- KVBrCl5 [Imm2]: r2SCANh theoretical Eg 1.21 eV
- hexagonal CsCr₃Se₃ [No. 176]: r2SCAN theoretical Eg 0.90 eV
- RbLiI2 [Cmcm]: TASK theoretical Eg 6.86 eV
- monoclinic Li₃Co₃CrO₈ [No. 12]: HSE06 theoretical Eg 1.82 eV
- hexagonal Mn₂Fe [No. 189]: r2SCAN theoretical Eg 0.00 eV
- rhombohedral Hf₆Zn₇ [No. 166]: r2SCAN theoretical Eg 0.00 eV
- Hg [Cmmm]: HSE06 theoretical Eg 0.00 eV [experimental value: Hg (solid, R-3m): band gap 0 eV (a metal, no gap)]
- Lu₂Ru₁.₇₅Ti₀.₂₅O₇ [No. 227], chemically disordered alloy: HSE06 theoretical Eg 1.65 eV
- orthorhombic HfZr₂Co₃Zn₃In₃ [No. 44]: HSEsol theoretical Eg 0.17 eV
- monoclinic InGaAl₃Sb₅ [No. 8], +0.8% biaxial strain in the (001) plane: r2SCAN theoretical Eg 1.02 eV
- Pd3AgCu2 [P-3m1], (10-10) surface, 7.1 Å film: r2SCAN theoretical Eg 0.00 eV
- CsInCl3 [I4/m]: PBE0 theoretical Eg 3.68 eV [experimental value: optical gap 2.9 eV (charge-ordered distorted double perovskite, 300 K, optical absorbance in diamond anvil cell)]
- BaP2 [I41/amd]: HSE06 theoretical Eg 0.00 eV
- orthorhombic Cd₃STe₂ [No. 44], -3% biaxial strain in the (001) plane: TASK theoretical Eg 1.73 eV
- monoclinic K₃TbBi₂Te₆ [No. 12]: HSE06 (remark: 4f levels left out) theoretical Eg 2.30 eV
- orthorhombic ordered Cs₀.₇₅Rb₀.₂₅Br [No. 65]: HSE06 theoretical Eg 5.51 eV
- orthorhombic Mg₂Zr₃PdPt₂Al [No. 38]: r2SCAN theoretical Eg 0.00 eV
- trigonal Sc₂InGaO₆ [No. 164], at 3 GPa: PBEsol theoretical Eg 2.27 eV
- triclinic C₂₁H₂₁NO [No. 1]: HSE06 theoretical Eg 3.52 eV
- MgZrN2 [I41/amd]: GW (G0W0 from r2SCAN) theoretical Eg 1.66 eV
- Ag2NpBr5 [P1]: HSE06 theoretical Eg 3.04 eV
- triclinic Ag₃Cu₃P₂S₈ [No. 1]: HSE06 theoretical Eg 2.39 eV [experimental value: Ag1.5Cu1.5PS4 (alloy, Pmn21): band gap 2.37 eV (diffuse reflectance)]
- tetragonal LuCoPO [No. 129]: rMS-RPBEl theoretical Eg 0.00 eV
- trigonal LiMn₃S₄F₂ [No. 164], -1% uniaxial strain along [11-20]: LDA theoretical Eg 0.00 eV
- cubic Cu₂HfIn [No. 225]: r2SCAN theoretical Eg 0.00 eV
- YIr2P2 [P4/nmm], (100) surface, 4.1 Å film: HISS theoretical Eg 0.00 eV
- trigonal SnGeSSe₃ [No. 156]: HSE12s theoretical Eg 0.55 eV
- tetragonal MgSiSb₂ [No. 122]: HSE06 with spin-orbit coupling theoretical Eg 1.30 eV
- hexagonal Hf₃Zr₃FeSe₂ [No. 189], 1 + 1 superlattice: HSE06 theoretical Eg 0.00 eV
- monoclinic LaPbSOCl [No. 6]: HSE06 theoretical Eg 3.23 eV
- monoclinic YAgSe₂ [No. 12], -1% biaxial strain in the (010) plane: HSE12 theoretical Eg 2.89 eV
- orthorhombic In₃Ga₃NAs₅ [No. 25]: r2SCAN theoretical Eg 0.00 eV